Ni4Fe3Ta2 (C2/m)
functional: SevenNet-l3i5 (machine-learned potential)
enthalpy of formation: -0.22 eV/atom

La2Te2S (Cmc21)
functional: r²SCAN+rVV10
enthalpy of formation: -2.07 eV/atom

CoNb2O6 (C2/m)
functional: HSE06
enthalpy of formation: -2.48 eV/atom

Tb5Sb3 (P63/mcm)
functional: r²SCAN+rVV10
enthalpy of formation: -1.14 eV/atom

CoPt8 (I4/mmm)
functional: optB86b-vdW
remark: doubtful: it includes the strain energy of another functional's geometry
enthalpy of formation: -0.03 eV/atom

VTaS4 (P-1)
functional: r2SCAN
enthalpy of formation: -1.02 eV/atom

Y3GeTaCl5 (P21/m)
functional: r²SCAN+rVV10
enthalpy of formation: -1.71 eV/atom

Mo6In5Fe4NaO32 (P1)
functional: r²SCAN+U
enthalpy of formation: -1.84 eV/atom

InZnPO (Pmc21)
functional: WC
remark: doubtful: it includes the strain energy of another functional's geometry
enthalpy of formation: -0.72 eV/atom

TaZrBa2S6 (R-3m)
functional: r2SCAN
enthalpy of formation: -1.91 eV/atom

Ti6Bi7LaO24 (P1)
functional: HSE06
enthalpy of formation: -2.30 eV/atom

CoMn3 (P4/mmm)
functional: r2SCAN
enthalpy of formation: -0.17 eV/atom

Nb2HfC3 (P-3m1)
functional: r2SCAN
enthalpy of formation: -0.68 eV/atom

In2SeS (P4/mmm), 1 + 1 superlattice
functional: HSE06
enthalpy of formation: -0.43 eV/atom

Fe6MnGe6 (Immm)
functional: SOGGA
remark: doubtful: it includes the strain energy of another functional's geometry
enthalpy of formation: -0.19 eV/atom

InSc2Zr (P4/mmm)
functional: WC
enthalpy of formation: -0.29 eV/atom

ZrNbTaAu2 (Cmcm)
functional: r2SCAN
enthalpy of formation: -0.29 eV/atom

Sr0.108Ba0.892O (Fm-3m), random solid solution
functional: r2SCAN
enthalpy of formation: -2.77 eV/atom

ZnRu4Ti3 (R-3m)
functional: PBEsol
enthalpy of formation: -0.58 eV/atom

Pt2OsLa6Cl3 (C2/m)
functional: r²SCAN+rVV10
enthalpy of formation: -1.49 eV/atom

HgPb2O2Cl2 (C2/m)
functional: LDA
remark: doubtful: it includes the strain energy of another functional's geometry
enthalpy of formation: -1.17 eV/atom

BiLi2Sr2SbTe6 (P-1), 2 + 2 superlattice
functional: PBEsol
enthalpy of formation: -0.84 eV/atom

Ca2V2O7 (Ima2)
functional: r2SCAN
enthalpy of formation: -2.89 eV/atom
measured: Ca2V2O7 (P-1): formation enthalpy = -3083 kJ/mol, or -2.905 eV/atom (298 K, Kubaschewski's thermochemical tables)

Sc6SiTe3Se2 (C2/m)
functional: r2SCAN
enthalpy of formation: -1.45 eV/atom